DFT results

We ran r2SCAN on Sr3Ga4Al2 (space group C2/m, No. 12) and found that its volume is 24.9 Å³ per atom.
We ran HSE06 on HfTi2SiO8 (space group Cmm2, No. 35) (external pressure of 6 GPa) and found that its volume is 10.0 Å³ per atom.
When Y2RePt3Si4 (space group P-4m2, No. 115) (under biaxial strain of +4.5% in the (001) plane) is calculated with HISS, the volume is 17.7 Å³ per atom.
We ran r2SCAN on Hf4Pt4Zn3Cd (space group P-1, No. 2) (under biaxial strain of +2.4% in the (010) plane) and found that its volume is 17.9 Å³ per atom.
When Ca2Pt3Al (space group R-3m, No. 166) is calculated with r2SCAN, the volume is 18.5 Å³ per atom.
When Y4Cu6MnS10 (space group P-1) is calculated with r2SCAN, the volume is 17.9 Å³ per atom.
We ran PBEsol on MgMo2Si2 (space group P4/mbm, No. 127) and found that its volume is 14.4 Å³ per atom.
We ran HSE12s+SOC on RuAs4 (space group C2221) and found that its volume is 18.5 Å³ per atom.
When ZrCo6Ge6 (space group Immm, No. 71) is calculated with r2SCAN, the volume is 12.9 Å³ per atom. Measurements on ZrCo6Ge6 (P6/mmm) find a volume of 13.32 Å³/atom (diffraction).
We ran r2SCAN on Rh2ZnIn2 (space group Immm, No. 71) and found that its volume is 17.2 Å³ per atom.
We ran r2SCAN+rVV10 on C10H10CdCl2N2 (space group P2_1/c, No. 14) and found that its volume is 11.2 Å³ per atom.
When BiCu3O2(SeO3)2Br (space group Pmmn) is calculated with r2SCAN+U+rVV10, the volume is 14.7 Å³ per atom.
We ran PBEsol on TeSeO6 (space group R-3, No. 148) ([0001] axis strained uniaxially by +1.2%) and found that its volume is 10.6 Å³ per atom.
When FeZn2 (space group Cmcm, No. 63) is calculated with r2SCAN, the volume is 13.1 Å³ per atom.
We ran LDA on RbKAuP (space group Ama2, No. 40) and found that its volume is 27.3 Å³ per atom.
When LiCo5S8 (space group F-43m, No. 216) is calculated with r2SCAN, the volume is 15.3 Å³ per atom.
We ran r2SCAN on Sc4PS3 (space group Cmmm, No. 65) and found that its volume is 18.0 Å³ per atom.
When Sc4Se4TeS (space group C2/m, No. 12) is calculated with mBEEF, the volume is 25.7 Å³ per atom.
We ran LDA on InAl3PAs3 (space group P3m1, No. 156) and found that its volume is 22.9 Å³ per atom.
When MnFe3O4 (space group P-1, No. 2) is calculated with r2SCAN+U, the volume is 10.4 Å³ per atom.
We ran PET-OMat-S (machine-learned potential) on Ni3PdAl4Pb4 (space group P-43m, No. 215) and found that its volume is 19.6 Å³ per atom.
When LaS (space group P63/mmc) is calculated with r2SCAN+rVV10, the volume is 25.6 Å³ per atom. Experimentally, LaS (Fm-3m) has a volume of 25.08 Å³/atom (diffraction).
We ran r2SCAN+SOC on Al3Tl2P3S3 (space group Pm, No. 6) and found that its volume is 23.7 Å³ per atom.
When C5H4CoNO3P (space group P2_1/c, No. 14) is calculated with r2SCAN+rVV10, the volume is 10.5 Å³ per atom. Experiment gives it a volume of 10.99 Å³/atom (173 K, diffraction).
We ran HSE06 on Ba5Ta4O15 (space group P-3m1) and found that its volume is 14.3 Å³ per atom. In the lab, it shows a volume of 14.23 Å³/atom (diffraction).
We ran PBEsol on CdHgZn2S4 (space group I-42m) (+2% uniaxial strain along [001]) and found that its volume is 22.0 Å³ per atom.
We ran HSE06 on tetragonal AgGaS2 and found that its volume is 21.7 Å³ per atom. When AgGaS2 (I-42d) is measured, the volume is 21.15 Å³/atom (diffraction).
We ran r2SCAN on Cd3ZnO4 (space group Pmn2_1, No. 31) and found that its volume is 15.0 Å³ per atom.
When Ag2BeGeSe4 (space group I-4, No. 82) is calculated with r2SCANh, the volume is 22.9 Å³ per atom.
When Ta (space group Fd-3m) is calculated with PBEsol, the volume is 18.2 Å³ per atom. As measured, Ta (P-421m) has a volume of 18.41 Å³/atom (diffraction).
We ran r2SCAN on Al6BSb7 (space group R3m) and found that its volume is 28.0 Å³ per atom.
We ran r2SCAN on MgTiRh (space group P4/nmm, No. 129) and found that its volume is 16.2 Å³ per atom.